Calculated properties

Calculations on EuIrGe3 (space group I4mm, tetragonal) with DFT-r2SCAN yield a bulk elastic modulus of 102 GPa. Experiment gives it a bulk modulus of 100 GPa (powder, 295 K, synchrotron XRD to 38 GPa in neon). With PET-OMat-S+D3(BJ) (machine-learned potential), we obtain for Cu2TeI6 (space group R-3, rhombohedral) a bulk elastic modulus of 18 GPa.